Measured properties

## FeCu2SnS4 (P-42m, Z = 1, diffraction)
Measured results
unit cell volume: 158.7 Å³

## C14H15OS (P-1, Z = 2, 293 K, diffraction)
Measured results
unit cell volume: 617 Å³

## W5Ge3 (Cr5B3 type, I4/mcm, 32 atoms per cell, synthesised at high pressure)
Measured results
unit cell volume: 457.8 Å³

## SiH12N2O4F6 (C2/c, Z = 4, diffraction)
Measured results
unit cell volume: 807.2 Å³

## Ca3Sc2Si3O12 (Ia-3d, Z = 8, diffraction)
Measured results
unit cell volume: 1825 Å³

## LaCuS2 (P21/c, Z = 4, diffraction)
Measured results
unit cell volume: 333.8 Å³

## Er7Ni2Te2 (Imm2, 22 atoms per cell, 110 K, diffraction)
Measured results
unit cell volume: 555.8 Å³

## Zn2BH8C4N2O3 (P321, 120 atoms per cell, diffraction)
Measured results
unit cell volume: 978.1 Å³

## Mn2As (Cu2Sb type, P4/nmm, Z = 2)
Measured results
unit cell volume: 89.18 Å³

## LiAl (NaTl type, Fd-3m, Z = 8, 300 K)
Measured results
unit cell volume: 258.1 Å³

## Ba3PrInS6 (K4CdCl6 type, R-3c, hexagonal axes, Z = 6)
Measured results
unit cell volume: 1778 Å³

## NaZn13 (Fm-3c, 112 atoms per cell)
Measured results
unit cell volume: 1849 Å³

## LiAg2Sn (Fm-3m, 16 atoms per cell, X-ray diffraction)
Measured results
unit cell volume: 286.5 Å³

## NiH (Fm-3m, Z = 4, powder, 120 K, neutron diffraction)
Measured results
unit cell volume: 52.31 Å³

## C22H13 (P-1, Z = 2, 296 K, diffraction)
Measured results
unit cell volume: 672 Å³

## PuAl2 (Cu2Mg type, Fd-3m, 24 atoms per cell)
Measured results
unit cell volume: 481.5 Å³

## KYbF4 (P32, 108 atoms per cell, 293 K, diffraction)
Measured results
unit cell volume: 1620 Å³

## LuMgCu4 (F-43m, 24 atoms per cell, powder XRD)
Measured results
unit cell volume: 362.3 Å³

## BaAu2F8 (I-4, 44 atoms per cell, diffraction)
Measured results
unit cell volume: 728.1 Å³

## CsMnF4 (P4/nmm, 24 atoms per cell, diffraction)
Measured results
unit cell volume: 399.9 Å³

## Sr3Fe2Br2O5 (I4/mmm, 24 atoms per cell, diffraction)
Measured results
unit cell volume: 397.5 Å³

## Nb (bcc, Im-3m, 2 atoms per cell, 273 K)
Measured results
unit cell volume: 35.95 Å³

## LaCrAsO (P4/nmm, 8 atoms per cell, 300 K, diffraction)
Measured results
unit cell volume: 146.8 Å³

## Nb3Sn (cubic A15, Pm-3n, 8 atoms per cell, 300 K, X-ray powder diffraction)
Measured results
unit cell volume: 148.3 Å³

## Ba6NNa16 (Im-3m, Z = 2, 293 K)
Measured results
unit cell volume: 1966 Å³

## ErCo3B2 (P6/mmm, Z = 1, diffraction)
Measured results
unit cell volume: 65.63 Å³

## Li2CuO2 (Immm, 10 atoms per cell, diffraction)
Measured results
unit cell volume: 98.45 Å³

## Cu2ZnSnS4 (tetragonal, I-4, 16 atoms per cell)
Measured results
unit cell volume: 318.7 Å³

## MnSiFe2 (Fm-3m, 16 atoms per cell, X-ray diffraction)
Measured results
unit cell volume: 182.2 Å³

## NdIr2 (Fd-3m, Z = 8, diffraction)
Measured results
unit cell volume: 439.8 Å³

## SmAl3Pd2 (P6/mmm, Z = 1, diffraction)
Measured results
unit cell volume: 106.6 Å³

## Ag (fcc, Fm-3m, 4 atoms per cell)
Measured results
unit cell volume: 66.97 Å³